DFT results

When InSe (R3m) is measured, the band gap is 1.26 eV (300 K, Photoluminescence). At the r2SCAN+D3(BJ) level, gamma-indium monoselenide (R3m, No. 160) shows a computed energy band gap of 0.82 eV.
At the PBEsol level, a two-dimensional structure of Sn2SeTe (+2% equibiaxial in-plane strain) shows an electron affinity χ of 3.63 eV.